Simulation summary

| Crystal | Space group | System | Functional | Remark | Result | lab value |
|---|---|---|---|---|---|---|
| C18H20CuN2O10S2 | P-1 | - | r²SCAN+rVV10 | - | ΔE_hull 219 meV/atom; energy of cohesion 4.83 eV per atom; mass density 1.81 g/cm^3 | - |
| CaCo2F6 | P-31m | - | r²SCAN+U | - | average on-site IFC (Ca) 141 N/m; average on-site IFC (Co) 217 N/m; average on-site IFC (F) 104 N/m | - |
| Cd1 Pb3 S1 Se3 | - | two-dimensional structure | PBEsol | doubtful | ionization potential 4.59 eV | - |
| C12H10Cd2N16 | P-1 | - | r²SCAN+rVV10 | - | ΔE_hull 335 meV/atom; energy of cohesion 4.70 eV per atom; mass density 2.25 g/cm^3 | - |
| La1 Ni1 P2 Ru1 | #119 | - | r²SCAN | - | interband contribution to ε_2 at 3 eV 12; interband contribution to ε_2 at 5 eV 9.3 | - |
| B4 Ti1 V1 | #191 | - | linear response in r²SCAN | - | λ 0.30 | - |
| Cs1 K2 O8 P2 Sc1 | #164 | -1.2% uniaxial deformation along [11-20] | HSEsol | - | average volume per atom 14.3 A^3/atom | unstrained Cs1 K2 O8 P2 Sc1 (P-3m1): volume = 14.72 Å³/atom (293 K, diffraction) |
| Ag4 As1 S8 Y3 | #166 | - | r²SCAN | - | average volume per atom 20.9 A^3/atom | - |
| amorphous Al2O3 | - | Bi on Al's site, mean over sites, Fermi level at the valence band's top, against rhombohedral Bi and fcc Al | r²SCAN | the same calculation in HSE06 failed its lab check; a learned potential made the glass | formation energy E^f[X^q] at q = +2 5.58 eV; formation energy E^f[X^q] at q = +1 5.53 eV; formation energy E^f[X^q] at q = 0 5.74 eV; formation energy E^f[X^q] at q = -1 9.75 eV | - |
| zinc selenide | - | Se_Zn | r²SCAN with HSE06 band edges | - | ZPL of the conduction-band-to-defect transition (initial charge state +1) 1.74 eV; lattice relaxation energy for electron capture by the +1 charge state 0.41 eV; mean energy of the phonons coupled to electron capture by a center of charge +1 22 meV; classical electron capture barrier ΔE_b (initial charge +1) 1.08 eV; luminescence peak if a centre of charge +1 captures an electron radiatively 1.33 eV; full width at half maximum of the emission band at 300 K for electron capture at charge +1 0.35 eV | - |
| CuAuSe4 | P21/m | As on Se's site, site 2e at 0.57 0.25 0.63 | r²SCAN with HSE06 band edges | - | (0/−) thermodynamic transition level above the valence band edge 0.13 eV; (0/−) thermodynamic transition level below the conduction band edge 0.35 eV | - |
| Ba3 Ge1 O1 | #62 | - | r²SCAN with spin–orbit coupling | The undoped crystal's own electrons and holes change the coefficient by 10 μV/K or more up to 10¹⁹ per cm³ at 600 K and up to 10²⁰ at 900 K, and the second set's often at heavier doping and lower temperature too. Those values hang on the gap, and on giving electrons and holes the same relaxation time. r2SCAN usually makes a gap too narrow. HSE06 gives these bands a gap of 0.57 eV | Seebeck coefficient S (undoped, DOS scattering, 300 K) -627 μV/K; Seebeck coefficient S (undoped, DOS scattering, 600 K) -312 μV/K; Seebeck coefficient S (undoped, DOS scattering, 900 K) -201 μV/K | - |